Simulation summary

CrMn2Si [Fm-3m, No. 225], (1 1 0) slab, 7.8 Å thick film by PBEsol+DMFT -> electronic specific-heat coefficient γ 24.644 mJ/(mol K²)
ZrNb2ReS8 [P3m1, No. 156], -1.6% isotropic strain within the (0001) plane by PBEsol+DMFT (remark: doubtful: the k-mesh, or the interpolation on it, may be too coarse) -> electronic specific-heat coefficient γ 19.28 mJ/(mol K²)
NbZr2CN2 [I4mm] by PBEsol+DMFT -> electronic specific-heat coefficient γ 4.890 mJ/(mol K²)
LaNiAs2 [P4/nmm, No. 129], (1 0 0) slab, 9.9 Å thick film by PBEsol+DMFT -> electronic specific-heat coefficient γ 11.452 mJ/(mol K²)
TiC [P-6m2, No. 187] by PBEsol+DMFT -> electronic specific-heat coefficient γ 0.690 mJ/(mol K²) [expt.: TiC (B1 (NaCl type), Fm-3m): Sommerfeld coefficient 0.51 mJ/(mol K²)]
RhNiCu2 [C2/m], (010) surface, 3.8 Å film by PBEsol+DMFT -> electronic specific-heat coefficient γ 27.232 mJ/(mol K²)
Ca2RhO4 [I4/mmm, No. 139] by PBEsol+DMFT -> electronic specific-heat coefficient γ 15.127 mJ/(mol K²)
La4Ni4FeRu3Al8 [I-42m, No. 121] by PBEsol+DMFT -> electronic specific-heat coefficient γ 47.60 mJ/(mol K²)
delafossite PdCoO2 by PBEsol+DMFT -> electronic specific-heat coefficient γ 1.396 mJ/(mol K²) [expt.: Sommerfeld coefficient 1.28 mJ/(mol K²)]
BaCo2O6 [P-31m] by PBEsol+DMFT -> electronic specific-heat coefficient γ 54.954 mJ/(mol K²)
BaNiO3 [Pm-3m, No. 221] by PBEsol+DMFT -> electronic specific-heat coefficient γ 5.395 mJ/(mol K²)
HfTiN [P4/nmm], on the lattice of HfCrN by PBEsol+DMFT -> electronic specific-heat coefficient γ 7.209 mJ/(mol K²)
Ti2InAl [P4/mmm], -1.6% biaxial strain in the (100) plane by PBEsol+DMFT -> electronic specific-heat coefficient γ 11.424 mJ/(mol K²)
Ru5CoNi2 [I4/mmm, No. 139], P = 16 GPa by PBEsol+DMFT -> electronic specific-heat coefficient γ 52.696 mJ/(mol K²)
FeAlSi [C2/m, No. 12] by PBEsol+DMFT -> electronic specific-heat coefficient γ 7.791 mJ/(mol K²)
Ta2VSnSe8 [P3m1], -3% uniaxial strain along [11-20] by PBEsol+DMFT -> electronic specific-heat coefficient γ 25.14 mJ/(mol K²)
Co4Ag3 [R-3m] by PBEsol+DMFT -> electronic specific-heat coefficient γ 114.10 mJ/(mol K²)
Lu2Ni2In [P4/mbm, No. 127], (1 0 0) slab, 3.6 Å thick film by PBEsol+DMFT -> electronic specific-heat coefficient γ 15.365 mJ/(mol K²)
Ca2IrNi3P4 [P-4m2, No. 115], P = 16 GPa by PBEsol+DMFT -> electronic specific-heat coefficient γ 12.40 mJ/(mol K²)
HfNbSeSTe2 [P3m1], 1 + 1 superlattice by PBEsol+DMFT -> electronic specific-heat coefficient γ 13.056 mJ/(mol K²)
LiVPtZn [F-43m] by PBEsol+DMFT -> electronic specific-heat coefficient γ 0.372 mJ/(mol K²)
Pb2NiN2 [Fmmm, No. 69] by PBEsol+DMFT -> electronic specific-heat coefficient γ 13.930 mJ/(mol K²)
RhAg2F8 [C2/m, No. 12], (1 0 0) slab, 9.6 Å thick film by PBEsol+DMFT -> electronic specific-heat coefficient γ 43.19 mJ/(mol K²)
infinite-layer CaCuO2 by PBEsol+DMFT -> electronic specific-heat coefficient γ 3.668 mJ/(mol K²)